Simulation summary

Task: estimate the GLLB-SC result for BGeLiO4 [I-4] (at 3 GPa).
Answer: calculated smallest direct gap 8.124 eV

Task: estimate the HSE06@PBE result for Li6S2HCl [C2].
Answer: calculated smallest direct gap 4.929 eV

Q: What does PBE0@PBE give for scheelite-type zirconium germanate?
A: The calculated smallest direct gap is 6.859 eV.

Task: estimate the revPBE+D3(BJ) result for spinel cadmium aluminate [Fd-3m].
Answer: calculated smallest direct gap 2.921 eV

Task: estimate the PBE0@PBE result for CaMg2Sb2 [P-3m1] (-1% biaxial strain in the (0001) plane).
Answer: calculated smallest direct gap 2.861 eV

Q: What does LDA give for As2K4Zn [R-3m]?
A: The calculated smallest direct gap is 0.856 eV.

Q: What does PBE0 give for AlGaSb2 [P-4m2] (+1.5% biaxial strain in the (001) plane) (remark: doubtful)?
A: The calculated smallest direct gap is 1.573 eV.

Task: estimate the PBE result for AlN2Sc [P3m1].
Answer: calculated smallest direct gap 3.325 eV

Task: estimate the PBE result for Al3As2Sb [I-4m2].
Answer: calculated smallest direct gap 1.072 eV

Experimentally, SnO2 (P42/mnm) has a band gap of 3.6 eV (tetragonal).
Q: What does GW (G0W0@PBE) give for rutile tin dioxide [P4_2/mnm] (started as rutile)?
A: The calculated smallest direct gap is 2.224 eV.

Experimentally, bulk CsCl (Pm-3m) has a band gap of 8.4 eV (approximate, exciton absorption not clearly separated, optical absorption).
Task: estimate the HSE06 result for a (001)-oriented rock-salt cesium chloride surface [Fm-3m] (10.3 Å film).
Answer: calculated smallest direct gap 5.848 eV

Measurements on Al0.5In0.5N (alloy, wurtzite, P63mc) find an optical gap of 2.56 eV (film, sputtered on sapphire, degenerate n-type 10^20-10^21 cm-3, Burstein-Moss shifted).
Q: What does PBE give for AlInN2 [R3m] (-1.6% biaxial strain in the (0001) plane)?
A: The calculated smallest direct gap is 0.816 eV.

Q: What does PBE+D3(BJ) give for a sheet of BiS3Sb3Te3 [Cm] (2 layers)?
A: The calculated smallest direct gap is 0.309 eV.

Measurements on unstrained InN (P63mc) find a band gap of 0.7 eV (approximate).
Q: What does PBE give for wurtzite indium nitride [P6_3mc] (+1.5% biaxial strain in the (0001) plane) (remark: doubtful: the gap is so narrow that the bands may be crossed or inverted)?
A: The calculated smallest direct gap is 0.050 eV.

Task: estimate the PBE0 result for AlAs3Ga2 [I-4m2] (+0.75% uniaxial strain along [100]).
Answer: calculated smallest direct gap 2.210 eV

In the lab, In0.5Ga0.5N (alloy, wurtzite, P63mc) shows a band gap of 1.75 eV (film, 295 K, optical absorption).
Task: estimate the LDA result for GaInN2 [P-4m2].
Answer: calculated smallest direct gap 0.328 eV

Experimentally, unstrained GeO2 (rutile, P42/mnm) has an optical gap of 5.35 eV (direct-allowed transition).
Task: estimate the PBEsol result for rutile germanium dioxide (+1.5% biaxial strain in the (100) plane).
Answer: calculated smallest direct gap 1.363 eV

Measurements on Si (Fd-3m) find a smallest direct gap of 3.35 eV (diamond structure, at Gamma point).
Task: estimate the PBEsol result for diamond cubic silicon [Fd-3m].
Answer: calculated smallest direct gap 2.517 eV

In the lab, unstrained CaF2 (fluorite, Fm-3m) shows a smallest direct gap of 11.7 eV (single crystal, Γ15-Γ1 interband transition, above exciton peak, reflection spectra).
Task: estimate the PBEsol result for calcium fluoride [Fm-3m] (-1% biaxial strain in the (111) plane).
Answer: calculated smallest direct gap 7.510 eV

Q: What does PBEsol give for HgO2Rb2 [I4/mmm] (on the lattice of Cs2HgO2)?
A: The calculated smallest direct gap is 1.947 eV.

Measurements on AgAlTe2 (I-42d) find a band gap of 2.27 eV (300 K, room-temperature measurement quoted from Tell et al.).
Task: estimate the PBEsol result for AgAlTe2 [I-42d].
Answer: calculated smallest direct gap 1.096 eV

Task: estimate the r2SCAN+D3(BJ)-ATM result for AlCHfN [P3m1].
Answer: calculated smallest direct gap 0.382 eV

Task: estimate the HSE06@PBE result for AsIn6P5 [Cm] (+1% uniaxial strain along [001]).
Answer: calculated smallest direct gap 1.136 eV

In the lab, SiO2 (P42/mnm) shows an optical gap of 8.75 eV (single crystal, 290 K, optical absorption threshold).
Q: What does r²SCAN give for silica [P6_422]?
A: The calculated smallest direct gap is 6.484 eV.

Q: What does PBE0 give for O3ScY [R3c] (-1.5% uniaxial strain along [0001])?
A: The calculated smallest direct gap is 6.819 eV.

Q: What does PBEsol give for lithium calcium germanate [I-42m]?
A: The calculated smallest direct gap is 4.388 eV.

Task: estimate the PBEsol+D3(BJ) result for a sheet of gallium selenide (two layers, turned 180°, Se over Ga).
Answer: calculated smallest direct gap 1.438 eV

Q: What does HSE06+D3(BJ) give for cubic strontium fluoride [Fm-3m] (at 5 GPa)?
A: The calculated smallest direct gap is 9.586 eV.

Q: What does PBE+D3(BJ) give for a sheet of PtSSe (two layers, turned 180°, Se over Pt)?
A: The calculated smallest direct gap is 1.032 eV.

Measurements on unstrained SrS (NaCl structure, Fm-3m) find a smallest direct gap of 4.83 eV (2 K, at X).
Q: What does PBE0@PBE give for rock-salt strontium sulfide (+3.6% biaxial strain in the (001) plane, other dimensions held)?
A: The calculated smallest direct gap is 4.810 eV.

Task: estimate the LDA result for GeSi2 [C2/m] (+3.6% uniaxial strain along [100]).
Answer: calculated smallest direct gap 0.824 eV

Experiment gives TlInS2 (layered, C2/c) a smallest direct gap of 2.58 eV (10 K, absorption and reflection spectroscopy).
Q: What does GW (G0W0@PBE) give for thallium indium disulfide-II [R-3m]?
A: The calculated smallest direct gap is 1.670 eV.